DFT results

La3MoO6 (R-3)
functional: DFT-HSE06
magnitude of the largest Mo magnetic moment within atomic spheres: 1.83 μ_B

Cs3CrO4 (C2)
functional: DFT-HSE06
magnitude of the largest Cr magnetic moment within atomic spheres: 0.78 μ_B

Li8CoO6 (P63cm)
functional: DFT-HSE06
magnitude of the largest Co magnetic moment within atomic spheres: 3.08 μ_B
magnitude of the largest O magnetic moment within atomic spheres: 0.37 μ_B

SrCo2(HAsO4)(AsO4)(OH)·H2O (P21/c)
functional: DFT-HSE06
magnitude of the largest Co magnetic moment within atomic spheres: 2.64 μ_B

CsRbMnCl4 (P21/m)
functional: DFT-HSE06
magnitude of the largest Mn magnetic moment within atomic spheres: 4.29 μ_B

Li3Rh2PaS6 (C2/m)
functional: DFT-HSE06
magnitude of the largest Rh magnetic moment within atomic spheres: 0.59 μ_B
magnitude of the largest Pa magnetic moment within atomic spheres: 0.40 μ_B

Li2UBr6 (C2/m)
functional: DFT-HSE06
magnitude of the largest U magnetic moment within atomic spheres: 1.93 μ_B

CoAs2O6 (P-31m)
functional: DFT-HSE06
magnitude of the largest Co magnetic moment within atomic spheres: 2.69 μ_B
experimental value: ordered moment = 2.66 μB (for Co, low-temperature neutron powder diffraction)

Ce5ZrN6 (C2/m)
functional: DFT-HSE06
magnitude of the largest Ce magnetic moment within atomic spheres: 0.89 μ_B

PbCdCoO4 (Imma)
functional: DFT-HSE06
magnitude of the largest Co magnetic moment within atomic spheres: 2.65 μ_B

Ba2NiSb2 (Ibam)
functional: DFT-HSE06
magnitude of the largest Ni magnetic moment within atomic spheres: 0.96 μ_B

CuMg30CrO32 (P4/mmm)
functional: DFT-HSE06
magnitude of the largest Cr magnetic moment within atomic spheres: 2.45 μ_B

Bi2InCrO6 (P21/c)
functional: DFT-HSE06
magnitude of the largest Cr magnetic moment within atomic spheres: 2.48 μ_B

NaRu(CO3)2 (R-3)
functional: DFT-HSE06
magnitude of the largest Ru magnetic moment within atomic spheres: 0.67 μ_B

Pd3SbO8 (R-3m)
functional: DFT-HSE06
magnitude of the largest Pd magnetic moment within atomic spheres: 0.21 μ_B